In experiments on KZnF3 (Pm-3m), the highest zone-centre phonon is 408.1 cm⁻¹ (single crystal, infrared reflectivity at room temperature). Within r2SCAN, perovskite KZnF3 (remark: without LO-TO splitting) is found to have a highest Γ-point phonon frequency of 426 cm^-1.
rhombohedral K2FeSe2O6 in R-3m was studied in r2SCAN (remark: without LO-TO splitting), where its highest Γ-point phonon frequency equals 797 cm^-1.
monoclinic Mg2ZrO4 in C2/m was studied in r2SCAN (remark: without LO-TO splitting), where its highest Γ-point phonon frequency equals 722 cm^-1.
orthorhombic CoBiSe in Pmn21 was studied in HSEsol (remark: without LO-TO splitting), where its highest Γ-point phonon frequency equals 291 cm^-1.